Ca3MnSc3Se8 (R-3m, No. 166) by DFT-r2SCAN => number of electrons in occupied 3d states per Mn atom 5.3, occupied Mn 3d band centre relative to EF -3.78 eV, number of electrons in occupied 3d states per Sc atom 1.7, number of electrons in occupied 4p states per Se atom 5.1, occupied Se 4p band centre relative to EF -3.97 eV
Pna21 MgSiN2(010) on P43212 ZnP2(001) by r2SCAN+rVV10 with HSE06 band edges => valence band offset Ev(MgSiN2) − Ev(ZnP2) -1.03 eV, conduction band offset Ec(MgSiN2) − Ec(ZnP2) 2.43 eV
K4Ce3TiS8 (R-3m, No. 166) by r2SCAN+rVV10 => VB1–VB2 splitting in the spin channel of the VBM 0.00 eV, energy distance to the opposite-spin VBM 2.01 eV
LaTi2Ir2 (I4/mmm, No. 139), u: 4.4, double counting: fixed, bands: pbesol, kelvin: 600 by PBEsol+DMFT at 600 K with U = 4.4 eV and a fixed double counting, paramagnetic => DMFT-calculated electronic gap of the paramagnet 0.0 eV, correlation-induced mass enhancement calculated with DMFT 1.12, coefficient of the T-linear electronic heat capacity per formula unit in DMFT 13.6 mJ/(mol K²), largest screened local moment along one axis from paramagnetic DMFT 0.14 μB, largest instantaneous local magnetic moment along one axis from DMFT 1.584 μB
Re3W on ZrO2 by DFT-r2SCAN (remark: a learned potential made the glass; this method failed a lab check: effective work function on HfO₂) => WF_eff 4.282 eV
Na2PSe2S (C2/m) by r2SCAN+rVV10 shifted to the HSE06 gap => refractive index at 589 nm at 6° to the c axis 2.13, n(589 nm) nearly ⊥ bc 2.27, refractive index along the b axis at 589 nm 2.38
Ag2Nb4O7(SeO3)4 (P-1) by DFT-r2SCAN => bulk modulus B 64 GPa
RbBO2 (R-3c, No. 167), conduction electrons by HSE06 + SOC => 300 K Seebeck coefficient when doped to 1e+18 carriers per cubic centimeter -413 μV/K, 300 K Seebeck coefficient when doped to 1e+19 carriers per cubic centimeter -221 μV/K, 300 K Seebeck coefficient when doped to 1e+20 carriers per cubic centimeter -73 μV/K
MnFe4N5 (I-4, No. 82) by DFT-PBEsol => E_f -0.30 eV per atom
V3Ir/InP(100) by r2SCAN with HSE06 band edges (remark: this method failed its lab check) => φBn 0.13 eV, φBp 1.20 eV
2H-TaSe2 by DFT-r2SCAN => ΔR between polarizations at 633 nm 3 points
Hf3CN2 (P-62m, No. 189) by WC (remark: doubtful: it includes the strain energy of another functional's geometry) => E_f -1.09 eV per atom
orthorhombic perovskite YInO3 by DFT-r2SCAN => average ħω_LO 53 meV
epsilon-Cu3Sn (Pmmn), +1.2% uniaxial strain along [010] by DFT-r2SCAN => D(E) averaged from about 0.2 eV below to about 0.2 eV above EF 0.256 states/eV per atom, elastic strain energy 0.497 meV/atom, stress along the uniaxial loading direction (positive for tension) 1.103 GPa
ZrTi2NbN4 (P2/m, No. 10) by DFT-r2SCAN => Drude plasma energy ħΩ_p 6.83 eV, RMS Fermi velocity 6.76 ×10⁵ m/s, ρ0λ product 7.41 ×10⁻¹⁶ Ω m², smallest principal plasma frequency 6.31 eV, maximum Drude plasma frequency 7.34 eV, resistivity scaling figure of merit ρλ for the best axis 6.61 ×10⁻¹⁶ Ω m²
BaPt2SnSb (P4/nmm) by DFT-r2SCAN => number of electrons in occupied 5p states per Sn atom 2.9, occupied Sn 5p band centre relative to EF -3.12 eV, number of electrons in occupied 5s states per Sb atom 1.7, occupied Sb 5s band centre relative to EF -9.91 eV, number of electrons in occupied 5p states per Sb atom 3.6, occupied Sb 5p band centre relative to EF -3.72 eV
Mg3MnNi8 (R3m, No. 160) by DFT-r2SCAN => modulus of elasticity in shear 73 GPa, Young's modulus of elasticity 187 GPa
Pbam PbZrO3(100)/P21/c SrBiO3(010) by r2SCAN+rVV10 => work of interfacial separation 0.900 J/m^2, shortest interfacial contact distance 2.09 Å, interface dipole Δ 0.677 eV
Ba2Ag3ZnAl4 (P-4m2) by DFT-r2SCAN => L* (CIELAB colour) 85, color coordinate a* -4, CIE b* 14, chroma C* 15
EuAgSb (P63/mmc, No. 194) by r2SCAN+rVV10 => log-log slope of magnetic moment versus volume -0.01, inverse volume compressibility 46.1 GPa [measured: bulk modulus = 48.9 GPa (hexagonal, Ag site fully occupied, ceramic, ultrasonic sound velocities)]
Na3Cr2NpSe6 (C2/m, No. 12) by DFT-r2SCAN => energy above the hull (EAH) 35 meV/atom, cohesive energy per atom 3.78 eV per atom, theoretical density 5.38 g cm⁻³, formation energy E_f calculated with spin–orbit coupling (SOC) -1.286 eV per atom
CdHfF6 (Fm-3m, No. 225), at 16 gigapascals by WC => mean atomic volume 16.2 Å³ per atom
P-3m1 SnS2(0001) on P42/nmc HfO2(101) by r2SCAN+rVV10 => work of interfacial separation 0.469 J/m^2, shortest interfacial contact distance 3.06 Å, interface dipole Δ -0.707 eV
ThCu5Hg (Pnma, No. 62) by DFT-r2SCAN => calculated Eg 0.00 eV